Computed values

PBEsol predicts that D022 VAl3 (+1.5% [110] uniaxial strain) (remark: doubtful) has an average DOS within approximately ±0.2 eV of the Fermi level of 0.209 states/eV per atom.

r2SCAN gives CdTe, doped with 10^16.7 cm⁻³ Li, grown at 420 °C with anion share 0.6 a log10 of the free hole concentration p in cm⁻³ of 16.69, an acceptor ionization energy of 0.0498 eV, a decimal logarithm of the solubility in atoms per cubic centimetre of 19.93 and a dopant supersaturation of -0.609 eV.

r2SCAN predicts that Na2PtGe (space group Cmcm) has a cell volume per atom of 21.8 Å^3/atom.

r2SCAN gives CaMg4GeSb2 (space group R-3m) a magnetic moment of 0.00 μ_B/atom.

In experiments on RbLaO2 (R-3m), the volume is 19.82 Å³/atom (diffraction). LDA gives RbLaO2 (space group R-3m) a cell volume per atom of 18.9 Å^3/atom.

r2SCAN predicts that ZnGa2GeN4 (space group I-42m) has a D_calc of 6.10 g cm⁻³ and an E_coh per atom of 4.26 eV atom⁻¹.

PET-OMAD-S (machine-learned potential) predicts that zinc-blende GaSb (space group F-43m) (-1.2% equibiaxial strain in (001)) has an E(ε) − E(0) of 1.863 meV/atom and an average in-plane stress (σxx + σyy)/2 (tensile > 0) of -0.881 GPa.

PBE predicts that TiBeB (space group Imma) has a D_calc of 3.80 g cm⁻³, an E_hull (compound itself excluded from the hull) of 20 meV/atom, an E_coh per atom of 5.70 eV atom⁻¹ and a density of states at the Fermi energy of 0.34 per eV per atom.

SevenNet-l3i5+D3(BJ) (machine-learned potential) predicts that neutral Vac_{O} in tetragonal HfO2 (+3% biaxial (001) strain, 24-atom supercell, O-rich conditions) has a formation energy of 6.67 eV.

HSE06 gives BaW2TeO9 (space group P2_1) a computed lowest direct bandgap of 4.76 eV and a computed E_gap with SO coupling of 4.55 eV.

PET-MAD-S 1.6 (machine-learned potential) gives ordered Ge0.5Si0.5C (space group P-4m2) (-0.5% [001] uniaxial strain) a cell volume per atom of 11.1 Å^3/atom.

When Os (P63/mmc) is measured, the volume is 13.98 Å³/atom (diffraction). revTPSS gives hexagonal close-packed Os a cell volume per atom of 13.9 Å^3/atom.

HSE06@PBE predicts that HgSO4 (space group F-43m) (at 8 GPa) has a computed lowest direct band-gap energy E_dir of 4.898 eV.

In experiments on Zr2N2S (P63/mmc), the optical gap is 2.9 eV (film, nanostructure, 99 nm, ellipsometry). PBE predicts that Zr2N2S (space group P-3m1) (+2% equibiaxial strain in (0001)) has a computed energy gap of 0.57 eV.

PBEsol, quasi-harmonic to first order gives Lu2CdSnO6 (space group R3) a direction-averaged linear CTE at room temperature from PBEsol of 6.2 ppm/°C, a mean linear CTE (300–1000 K, PBEsol) of 7.4 ppm/°C, an average Grüneisen parameter at room temperature (PBEsol) of 1.10 and a (∂P/∂T)_V at room temperature from PBEsol of 2.85 MPa/K.

LDA gives TiFe (space group Pm-3m) (in the unit cell of TiRe) a bulk elastic modulus of 100 GPa.

When AlN (P63mc) at ambient pressure is measured, the shear modulus is 130 GPa (polycrystal, ultrasonic) and the Young's modulus is 310 GPa (ceramic, 99.8% purity). When AlN (hexagonal, P63mc) at ambient pressure is measured, the C12 is 140 GPa (single crystal, extracted by fitting measured SAW data, surface acoustic wave velocities). When AlN (wurtzite, P63mc) at ambient pressure is measured, the C11 is 410 GPa (300 K), the C13 is 100 GPa (300 K) and the C33 is 395 GPa. PET-OMAD-S (machine-learned potential) gives w-AlN (under 10 GPa) a G_Hill of 119.1 GPa, a Young's modulus (Voigt–Reuss–Hill average) of 306.6 GPa, an elastic stiffness constant C11 of 427.0 GPa, an elastic stiffness constant C12 of 180.0 GPa, an elastic stiffness constant C13 of 138.3 GPa and an elastic stiffness constant C33 of 393.6 GPa.

In the lab, Nb2C (phase not stated) shows a linear thermal expansion coefficient of 7 10⁻⁶/K (285 to 463 K). PBEsol, quasi-harmonic to first order predicts that Nb2C (space group P-3m1) has a direction-averaged linear CTE at room temperature from PBEsol of 4.5 ppm/°C, a mean linear CTE (300–1000 K, PBEsol) of 5.2 ppm/°C and an average Grüneisen parameter at room temperature (PBEsol) of 1.28.

Experiment gives BP (zinc blende, F-43m) a highest zone-centre phonon of 794 cm⁻¹ (300 K, Raman scattering). PBEsol gives wurtzite BP (space group P63mc) (remark: without LO-TO splitting) an ω_max(Γ) of 807 1/cm.

r2SCAN, of the electrons alone predicts that GeCl4 (space group P2_1/c) has a n of 1.611 and a double refraction of 0.010.

PBE predicts that NaAu3Bi2 (space group P3m1) has a magnetic moment of 0.00 μ_B/atom.

PBE predicts that KFeCr2Te3 (space group P2_1/m) has a cell volume per atom of 25.3 Å^3/atom.

r2SCAN+rVV10 gives a sheet of ZrSeTe (space group P3m1) (2-layer) a cleavage energy of 0.32 J/m2.

G0W0 with the Wannier-Mott model (from r2SCAN) predicts that ordered Ga2Se0.5S2.5 (space group Pmm2) has a lowest direct exciton energy (G0W0+BSE) of 2.22 eV.